HSE06 hybrid DFT gives orthorhombic Rb2Ag2HfSe4 [C222] a calculated band gap of 2.6 eV. r2SCAN meta-GGA predicts that tetragonal BaPt2In2 [I4/mmm] has a wavelength (dip in reflectance) of 520 nm and a reflectance (dip in reflectance) of 42 %. rev-vdW-DF2 gives orthorhombic SnSiO3 [Cmcm] (remark: doubtful: the gap is so narrow that the bands may be inverted) a hole mass (harmonic mean over directions) of 0.159 m_e. PET-OMAD-S (machine-learned potential) gives tetragonal RhCu [P4/nmm] a volume of 13 Å³ per atom. r2SCAN meta-GGA gives rhombohedral Sr4RuO6 [R-3c] a nearest neighbours (Ru–O) of 2.04 Å and a nearest neighbours (Sr–O) of 2.45 Å. r2SCAN meta-GGA predicts that orthorhombic LaNi2Al2 [Fddd] has a mean Bader basin volume (La) of 22.0 Å³, a mean Bader basin volume (Ni) of 22.3 Å³ and a mean Bader basin volume (Al) of 11.7 Å³. r2SCAN meta-GGA predicts that H-type La2Si2O7 has an elastic constant (C24) of 21.2 GPa, an elastic constant (C25) of 14.9 GPa, an elastic constant (C26) of 2.0 GPa, an elastic constant (C34) of 26.5 GPa, an elastic constant (C35) of 21.3 GPa and an elastic constant (C36) of -3.4 GPa. HSE06 hybrid DFT predicts that monoclinic Mg(H2PO4)2·2H2O [P21/c] has a calculated band gap of 7.7 eV. r2SCAN meta-GGA predicts that tetragonal Ru2SiB2 [I4/mmm] has a bulk modulus of 301 GPa. r2SCAN+rVV10 gives hexagonal Ga2SeS [P63mc] a formation energy of -0.7 eV per atom. r2SCAN+U gives KFeO2 [Pbca] an energy above hull of 0.0 meV/atom and a density of 3.37 g/cm³. r2SCAN meta-GGA predicts that orthorhombic K2CdPb [Cmcm] has a largest Pockels coefficient of 0.00 pm/V, a largest n3r of 0.00 pm/V and a largest n3r over the permittivity along the field of 0.00 pm/V. DFT (PBEsol) gives orthorhombic Ba2ZnSbBi [Cmc21] a density of 6.196 g/cm³, a mean distance to the nearest neighbour of 3.054 Å, a lattice constant a of 4.773 Å, a lattice constant b of 17.78 Å, a lattice constant c of 8.471 Å and a mean distance from the Sb site to its 2 nearest neighbours of 2.773 Å. r2SCAN+U shifted to the HSE06 gap predicts that LiTl2MoF6 [Fm-3m] has an onset of direct absorption at 10 per μm of 4.90 eV, a direct absorption at 589 nm of 0.00 per μm and an efficiency of an ideal solar cell 0.5 μm thick by direct absorption of 0.0 %. r2SCAN+D3(BJ) predicts that a sheet of MgTe [R-3m] (4 layers) has a cleavage energy of 0.2 J/m². r2SCAN meta-GGA predicts that sodalite-type Mg4P6N12S has a mean Bader charge (Mg) of 1.72 e, a mean Bader charge (P) of 3.66 e, a mean Bader charge (N) of -2.26 e and a mean Bader charge (S) of -1.67 e. r2SCAN meta-GGA predicts that triclinic Mo8O15N [P1] (wavelength: 555, thickness: 200) has a least plasma energy over polarisations of 1.53 eV, a ratio of the second-greatest to the greatest of the three principal plasma energies of 0.94, a reflectance at 555 nm of 19 %, a plasmonic quality −ε1/ε2 at 555 nm of 0.00, a lightness L* of 53 and a redness a* of 9. r2SCAN+D3(BJ)-ATM gives a monoclinic Y5HfN6(010) slab [C2/m] (10.1 Å film) a work function of 2.8 eV. r2SCAN meta-GGA predicts that orthorhombic CaPdGe2 [Immm] has an interband ε2 (3 eV) of 10 and an interband ε2 (5 eV) of 7.1. r2SCAN meta-GGA predicts that tetragonal MgNi2Al [P4/mmm] has a nearest neighbours (Ni–Al) of 2.45 Å and a nearest neighbours (Mg–Ni) of 2.66 Å. r2SCAN meta-GGA gives tetragonal BaCa2RhIn [P4/mmm] a states at the Fermi level per eV per atom of its element (Ba 5d) of 0.75, a states at the Fermi level per eV per atom of its element (Ca 3d) of 0.18, a states at the Fermi level per eV per atom of its element (Rh 4d) of 0.32, a states at the Fermi level per eV per atom of its element (In 5s) of 0.013 and a states at the Fermi level per eV per atom of its element (In 5p) of 0.56. r2SCAN meta-GGA predicts that monoclinic Fe2Pd8Cu [C2/m] has an electrons per atom (filled shells, Fe 3d) of 6.3, a band centre from the Fermi level (filled shells, Fe 3d) of -3.99 eV, an electrons per atom (filled shells, Pd 4d) of 9.4, a band centre from the Fermi level (filled shells, Pd 4d) of -2.83 eV, an electrons per atom (filled shells, Cu 3d) of 9.8 and a band centre from the Fermi level (filled shells, Cu 3d) of -2.11 eV. DFT (PBEsol) predicts that monoclinic AuGeAs2 [C2/m] (+2% biaxial strain in the (100) plane) has a density of states within about 0.2 eV of the Fermi level of 0.314 states/eV per atom, a mean Fermi velocity of 9.041 10⁵ m/s, an energy relative to the unstrained cell of 8.248 meV/atom and a mean in-plane stress, positive in tension of 3.271 GPa. Experiment gives Mn3GaC (Pm-3m) a volume of 11.83 Å³/atom (diffraction). r2SCAN meta-GGA predicts that Mn3GaC [Pm-3m] has a volume of 13 Å³ per atom. vdW-DF2 gives Nb3Ir [Pm-3n] (-1.2% biaxial strain in the (111) plane) a density of states within about 0.2 eV of the Fermi level of 0.736 states/eV per atom. r2SCAN+U gives rhombohedral Na2CaVCl6 [R3] a Curie temperature of 0.19 K, a mean field temperature of 0.26 K, a Curie Weiss temperature of 0.26 K, a magnon bandwidth of 0.089 meV, a spin wave stiffness of 0.29 meV Å² and an exchange stiffness of 0.00 pJ/m. r2SCAN+rVV10 gives tetragonal Ba3InSe4Br [I4/mcm] an electron effective mass of 0.47 electron masses. r2SCAN meta-GGA predicts that TaRu5Ga4 [P4/mmm] has a formation energy of -0.4 eV per atom. HSE06 hybrid DFT gives orthorhombic Sb6O7(SO4)2 [Ccc2] a calculated band gap of 4.6 eV. r2SCAN meta-GGA gives hexagonal SrCu6Sb4 [P-6] an electrons per atom (filled shells, Cu 3d) of 9.8, a band centre from the Fermi level (filled shells, Cu 3d) of -3.37 eV, an electrons per atom (filled shells, Sb 5s) of 1.8, a band centre from the Fermi level (filled shells, Sb 5s) of -9.70 eV, an electrons per atom (filled shells, Sb 5p) of 3.9 and a band centre from the Fermi level (filled shells, Sb 5p) of -3.63 eV. r2SCAN meta-GGA gives tetragonal MnNiAl2 [P4/mmm] a states at the Fermi level per eV per atom of its element (Mn 3d) of 0.81, a states at the Fermi level per eV per atom of its element (Ni 3d) of 0.45 and a states at the Fermi level per eV per atom of its element (Al 3p) of 0.22. r2SCAN with HSE06 band edges gives H vacancy in BaHI3O9 [P21/c] a zero phonon line (electron capture at charge 0) of 3.31 eV, a relaxation energy (electron capture at charge 0) of 1.41 eV, a mean phonon energy (electron capture at charge 0) of 49 meV, a lower bound on the Huang Rhys factor (electron capture at charge 0) of 28.5, a classical barrier to nonradiative capture (electron capture at charge 0) of 0.64 eV and an emission peak if radiative (electron capture at charge 0) of 1.90 eV.